First-principles data

At the DFT (r2SCAN) level, Al2 Bi2 Cr2 O9 (Pbam, No. 55) shows a computed VBM–CBM gap of 2.02 eV. According to DFT (r2SCAN), BaYCuS3 (Cmcm) has a computed VBM–CBM gap of 1.41 eV. According to r2SCANh, NaLaS2 (I41/amd) has a computed VBM–CBM gap of 3.34 eV. At the DFT (PBEsol) level, β-Sn (+3% (001) biaxial strain) shows a computed VBM–CBM gap of 0.00 eV. In the lab, unstrained Sn (I41/amd) shows a band gap of 0 eV (a metal, no gap). According to PW91, fcc Cu (under 3 GPa) has a computed VBM–CBM gap of 0.00 eV. Measurements on Cu (Fm-3m) at ambient pressure find a band gap of 0 eV (a metal, no gap). According to DFT (r2SCAN), Al1 Ba2 Hg1 Si2 (P-6m2, No. 187) has a computed VBM–CBM gap of 0.00 eV. According to HSE06 with spin-orbit coupling, RbCuH2 (C2/c) has a computed VBM–CBM gap of 2.47 eV. According to hybrid DFT (HSE06), ScInN2 (R3m) has a computed VBM–CBM gap of 2.29 eV. According to DFT (PBEsol), ordered In0.75Al0.25N (R-3m, No. 166) has a computed VBM–CBM gap of 0.81 eV. According to DFT-LDA, As1 B2 N1 (Amm2, No. 38) has a computed VBM–CBM gap of 0.00 eV. At the hybrid DFT (HSE06) level, Ba1 Be2 O4 Zn1 (P-62c, No. 190) shows a computed VBM–CBM gap of 4.38 eV. According to DFT (r2SCAN), fluorite CaF2 (+1.5% axial strain along [001] at fixed cross-section) has a computed VBM–CBM gap of 7.93 eV. In the lab, unstrained CaF2 (Fm-3m) shows a band gap of 11.6 eV. According to DFT-LDA, Ga1 In1 N3 Sc1 (Imm2, No. 44) has a computed VBM–CBM gap of 1.10 eV. At the hybrid DFT (HSE06) level, Li4 O4 Ti1 (Cmcm, No. 63) shows a computed VBM–CBM gap of 6.46 eV. At the GW (G₀W₀@r2SCAN) level, vaterite LuBO3 (C2/c) (start: r²SCAN) shows a computed VBM–CBM gap of 8.24 eV. At the LDA (VWN) level, As1 Ba1 Li1 (P-6m2, No. 187) (under 0.5 GPa) shows a computed VBM–CBM gap of 0.49 eV.